Calculated properties

Q: What does r2SCAN give for Sc2InAl3Sb6 in Pm?
A: The average volume per atom is 25.9 Å³ per atom.

Q: What does r2SCAN give for langbeinite-type Rb2Cd2Be3F12?
A: The average volume per atom is 14.8 Å³ per atom.
In experiments on it, the volume is 14.74 Å³/atom (diffraction).

Q: What does TM give for SrTe in R3m, rhombohedral?
A: The average volume per atom is 37.1 Å³ per atom.

Q: What does HSE06 give for Y2ZnGa in Amm2, orthorhombic?
A: The average volume per atom is 23.8 Å³ per atom.

Task: estimate the r2SCAN result for LaMg3Ir in P2_1/m, monoclinic.
Answer: average volume per atom 23.4 Å³ per atom

Q: What does r2SCAN+rVV10 give for Hg2ZnBr2Cl2 in C2, monoclinic?
A: The average volume per atom is 27.3 Å³ per atom.

Q: What does r2SCAN give for La4Ni6Al23 in C2/m, monoclinic?
A: The average volume per atom is 17.1 Å³ per atom.

Task: estimate the MS2 result for cubic Ag2WO4.
Answer: average volume per atom 14.5 Å³ per atom

Q: What does PBEsol give for Na3MnH6 in R-3, rhombohedral ((11-20)-plane biaxial strain: -3.6%)?
A: The average volume per atom is 10.1 Å³ per atom.

Task: estimate the r2SCAN+rVV10 result for K2CuNbSe4 in Fddd, orthorhombic.
Answer: average volume per atom 28.4 Å³ per atom

Task: estimate the HSE06 result for CaHF in F-43m, cubic.
Answer: average volume per atom 13.5 Å³ per atom

Q: What does r2SCAN give for PdAuSe4 in P2/m?
A: The average volume per atom is 22.6 Å³ per atom.

Q: What does r2SCAN give for Hf24Mo8C32N in Cm, monoclinic (NM calculation)?
A: The average volume per atom is 11.9 Å³ per atom.

Task: estimate the r2SCAN+U result for CuAuCrO5 in P2_1/m, monoclinic.
Answer: average volume per atom 14.3 Å³ per atom

Q: What does r2SCAN give for LiAgHgSnS3Te in P1?
A: The average volume per atom is 25.8 Å³ per atom.

Q: What does r2SCAN+rVV10 give for Gd2H2BrCl3 in P3m1, trigonal?
A: The average volume per atom is 20.6 Å³ per atom.

Q: What does r2SCAN give for Gd2ZrO5 in Cmcm, orthorhombic?
A: The average volume per atom is 16.2 Å³ per atom.

Task: estimate the r2SCAN+rVV10 result for NaBaBe3As3 in P4/nmm, tetragonal.
Answer: average volume per atom 18.6 Å³ per atom

Q: What does r2SCAN give for Heusler LuPd2In?
A: The average volume per atom is 18.5 Å³ per atom.

Task: estimate the PBEsol result for Ti3PtSi4 in Pm, monoclinic.
Answer: average volume per atom 14.5 Å³ per atom

Q: What does r2SCAN give for RbCa2IO6 in Pnnm?
A: The average volume per atom is 15.0 Å³ per atom.

Q: What does PET-OMAD-S (machine-learned potential) give for Cs4Tl4Te4SeS in P-1, triclinic?
A: The average volume per atom is 41.5 Å³ per atom.

Task: estimate the PET-MAD-S 1.6 (machine-learned potential) result for InB4PSb4 in I-4, tetragonal.
Answer: average volume per atom 19.0 Å³ per atom

Task: estimate the LDA result for Na3VB6O13 in P2_12_12_1, orthorhombic.
Answer: average volume per atom 10.1 Å³ per atom
Experimentally, it has a volume of 10.77 Å³/atom (273 K, diffraction).

Q: What does r2SCAN+rVV10 give for In2GaBi in P2_1/m, monoclinic?
A: The average volume per atom is 26.0 Å³ per atom.

Task: estimate the r2SCAN result for Fe2Co in P-3m1, trigonal ((0001)-plane biaxial strain: -1.5%).
Answer: average volume per atom 11.2 Å³ per atom

Q: What does PET-OMat-S (machine-learned potential) give for Cd3SbCl3 in Pm, monoclinic?
A: The average volume per atom is 36.8 Å³ per atom.

Task: estimate the PBEsol result for Ga5NPAs3 in Cm, monoclinic (at 2 GPa).
Answer: average volume per atom 19.0 Å³ per atom

Task: estimate the r2SCAN result for Nb4Pd4Pt3 in C2/m, monoclinic.
Answer: average volume per atom 15.8 Å³ per atom

Q: What does HSE06 give for Ti2Ag3 in I4/mmm?
A: The average volume per atom is 17.4 Å³ per atom.

Task: estimate the PET-OMAD-S (machine-learned potential) result for Ta2NbW5 in Amm2.
Answer: average volume per atom 16.3 Å³ per atom

Q: What does r2SCAN give for Co2Ni3 in R-3m, rhombohedral?
A: The average volume per atom is 10.6 Å³ per atom.